DFT results

AgCl3Li2 [Immm] by DFT (r2SCAN) -> wavenumber of the lowest-lying optical phonon at the Brillouin zone centre (negative if imaginary) -95.43 1/cm
Hg3MgSe4 [R3m] by PET-OMAD-S (machine-learned potential) -> wavenumber of the lowest-lying optical phonon at the Brillouin zone centre (negative if imaginary) 16.95 1/cm
AuAs [P4/nmm] by r2SCAN+rVV10 -> wavenumber of the lowest-lying optical phonon at the Brillouin zone centre (negative if imaginary) -106.5 1/cm
F2O6P2Te [P-3], ε_biax = -1% in the (0001) plane by HSE06+D3 -> wavenumber of the lowest-lying optical phonon at the Brillouin zone centre (negative if imaginary) -25.34 1/cm
Li4ZnCuAl2 [Cmmm] by DFT (r2SCAN) -> wavenumber of the lowest-lying optical phonon at the Brillouin zone centre (negative if imaginary) 28.24 1/cm
Co3Fe2Mn [P4/mmm] by HISS -> wavenumber of the lowest-lying optical phonon at the Brillouin zone centre (negative if imaginary) 153.6 1/cm
Al2IrRu2Ti [Cmmm] by DFT (PBEsol) -> wavenumber of the lowest-lying optical phonon at the Brillouin zone centre (negative if imaginary) 122.4 1/cm, total EPC strength λ 0.225, electronic mean free path at T = 300 K 17.54 nm
Ca2SeH2 [I4/mmm] by DFT (PBEsol) -> wavenumber of the lowest-lying optical phonon at the Brillouin zone centre (negative if imaginary) 121.1 1/cm, average high-frequency dielectric constant 5.770, orientationally averaged refractive index in the long-wavelength limit 2.402, double refraction (n_e − n_o) 0.029
GeNiPt [F-43m] by PET-OMat-S (machine-learned potential) -> wavenumber of the lowest-lying optical phonon at the Brillouin zone centre (negative if imaginary) 164.6 1/cm
B2 RhAl [Pm-3m], +2% biaxial strain in the (111) plane by DFT (LDA) -> wavenumber of the lowest-lying optical phonon at the Brillouin zone centre (negative if imaginary) 259.9 1/cm
Cl4Cs2RbTl [I4/mmm], -2% [001] uniaxial strain by hybrid DFT (HSE06) -> wavenumber of the lowest-lying optical phonon at the Brillouin zone centre (negative if imaginary) -52.10 1/cm
CaRhSn5 [P4/mmm] by hybrid DFT (HSE06) -> wavenumber of the lowest-lying optical phonon at the Brillouin zone centre (negative if imaginary) 28.53 1/cm
Ga5InP6 [R3] by hybrid DFT (HSE06) -> wavenumber of the lowest-lying optical phonon at the Brillouin zone centre (negative if imaginary) 74.70 1/cm
AgCoInPd [Pmmm], using the PtPdAgIn cell parameters by MACE-MPA-0 (machine-learned potential) -> wavenumber of the lowest-lying optical phonon at the Brillouin zone centre (negative if imaginary) 53.92 1/cm
AuC2Hf4Si [P-6m2] by PET-MAD-S 1.6 (machine-learned potential) -> wavenumber of the lowest-lying optical phonon at the Brillouin zone centre (negative if imaginary) 50.33 1/cm
beta-silicon nitride [P63/m], ε_biax = +1% in the (0001) plane by DFT (r2SCAN) -> wavenumber of the lowest-lying optical phonon at the Brillouin zone centre (negative if imaginary) 191.0 1/cm, lattice thermal conductivity at 300 K, averaged over x, y and z 202.8 W/m-K, in-plane (⊥ c) lattice thermal conductivity at 300 K 143.7 W/m-K, lattice thermal conductivity in the c direction at 300 K 321.1 W/m-K, directionally averaged lattice thermal conductivity at 300 K without isotope scattering 213.6 W/m-K; vs measured: unstrained Si3N4 (P63/m): thermal conductivity = 29 W/(m K) (ceramic, hot-pressed sintered body), thermal conductivity = 69 W/(m K) (in the basal plane, 300 K), thermal conductivity = 180 W/(m K) (along c, 300 K)
PbSi5Sn2 [P-42m] by GFN1-xTB (tight binding) -> wavenumber of the lowest-lying optical phonon at the Brillouin zone centre (negative if imaginary) 27.41 1/cm
BaSe4W [I41/a] by DFT (PBEsol) -> wavenumber of the lowest-lying optical phonon at the Brillouin zone centre (negative if imaginary) -25.92 1/cm
As2Cs2HgNa2 [R-3m] by PBEsol+SOC -> wavenumber of the lowest-lying optical phonon at the Brillouin zone centre (negative if imaginary) 29.10 1/cm
HfSH2 [R3m], on the lattice of HfSeH2 by PET-OMAD-S (machine-learned potential) -> wavenumber of the lowest-lying optical phonon at the Brillouin zone centre (negative if imaginary) 246.7 1/cm
AgAlSeTe [I212121] by PET-OMat-S (machine-learned potential) -> wavenumber of the lowest-lying optical phonon at the Brillouin zone centre (negative if imaginary) 24.41 1/cm, lattice thermal conductivity at 300 K, averaged over x, y and z 0.624 W/m-K, directionally averaged lattice thermal conductivity at 300 K without isotope scattering 0.625 W/m-K
Bi2NbTa [Pmm2], ε_biax = -1% in the (010) plane by DFT (r2SCAN) -> wavenumber of the lowest-lying optical phonon at the Brillouin zone centre (negative if imaginary) 39.16 1/cm
CaPt2Ti2 [I4/mmm], using the CaZr2Pt2 cell parameters by DFT (PBEsol) -> wavenumber of the lowest-lying optical phonon at the Brillouin zone centre (negative if imaginary) 92.88 1/cm
CGe2Sn [R3m] by hybrid DFT (HSE06) -> wavenumber of the lowest-lying optical phonon at the Brillouin zone centre (negative if imaginary) 79.53 1/cm